tetragonal BiSc2O2 [No. 139] | r²SCAN+rVV10 | formation energy -2.8 eV per atom
monoclinic BaP2TeO8 [No. 5] | r2SCAN meta-GGA | formation energy -2.3 eV per atom
cubic Li6NBr3 [No. 225] | r²SCAN+rVV10 | formation energy -1.2 eV per atom
orthorhombic ZrOSe [No. 62] | r²SCAN+rVV10 | formation energy -2.6 eV per atom
rhombohedral CsAg3Tl2P2 [No. 166] | r²SCAN+rVV10 | formation energy -0.1 eV per atom
monoclinic NbSCl [No. 11] | r²SCAN+rVV10 | formation energy -1.4 eV per atom
tetragonal TaRuRhTi [No. 99] | rev-vdW-DF2 | formation energy -0.5 eV per atom
cubic CaPdBi [No. 216] | DFT (PBE) | formation energy -0.7 eV per atom
LuInI4 [P2/c] | r2SCAN meta-GGA | formation energy -1.2 eV per atom
RuO2 [P42/mnm] | r2SCAN meta-GGA | formation energy -1.2 eV per atom; vs measured: formation enthalpy = -313.5 kJ/mol, or -1.083 eV/atom (298.15 K, solid-electrolyte emf with measured heat capacities)
tetragonal Tl2HgSnTe4 [No. 121] | r²SCAN+rVV10 | formation energy -0.3 eV per atom
rhombohedral Ca2ThAs2Br2 [No. 166] | r²SCAN+rVV10 | formation energy -1.9 eV per atom
tetragonal KInS2 [No. 92] | r2SCAN meta-GGA | formation energy -1.1 eV per atom
tetragonal TiTa4MoSn2 [No. 115] | r²SCAN+rVV10 | formation energy -0.1 eV per atom
orthorhombic NaAl2 [No. 74] | r2SCAN meta-GGA | formation energy 0.1 eV per atom
CsKLiGaF6 [F-43m] | r2SCAN meta-GGA | formation energy -3.0 eV per atom